DFT results

formula  space group  functional  isochoric heat capacity (50 K) [J/(mol K)]  isochoric heat capacity (100 K) [J/(mol K)]  isochoric heat capacity (200 K) [J/(mol K)]  isochoric heat capacity (298 K) [J/(mol K)]  isochoric heat capacity (600 K) [J/(mol K)]  isochoric heat capacity (1000 K) [J/(mol K)]  experimental value
MgZrPt2Bi2  I-42d, tetragonal  r²SCAN  60.0  110.4  137.4  144.0  148.2  149.4  -
TlLuTe2  R-3m, rhombohedral  r2SCAN+rVV10  63.6  87.6  96.4  98.4  99.2  99.6  -
Ca3Ta2O8  Cmce  r²SCAN  46  116  205  251  300  315  -
BaYCuTe3  Cmcm, orthorhombic  r2SCAN+rVV10  78.6  123.0  142.2  146.4  148.8  149.4  -
Rb2CaEuSb2  P-4m2, tetragonal  r2SCAN+rVV10  92.4  128.4  143.4  147.0  148.8  149.4  -
Na2ZnGe2Se6  I4/mcm, tetragonal  r2SCAN+rVV10  109  190  245  261  271  273  -
gamma′-GaSe  R-3m  r2SCAN+rVV10  16.0  32.0  43.8  47.0  49.2  49.6  GaSe (P-6m2): heat capacity 47.9 J/(mol K) (calorimetry 60-300 K)
MnCoGe  P3m1, trigonal  r²SCAN  17.1  43.8  64.2  69.6  73.5  74.4  -
CuCdGaS3  Cm, monoclinic  r²SCAN  43.2  82.2  123.0  136.2  145.8  148.2  -
bixbyite La2O3  -  r²SCAN  21.0  54.5  93.5  108.0  120.0  123.0  La2O3 (P-3m1): heat capacity 108.8 J/(mol K) (298.15 K, evaluated compilation)
Rb2Pt3S4  Fmmm, orthorhombic  r2SCAN+rVV10  85.5  138.6  189.9  207.0  219.6  223.2  -
Cs2MgH4  I4/mmm  r²SCAN  42.0  60.9  84.7  109.2  149.1  164.5  -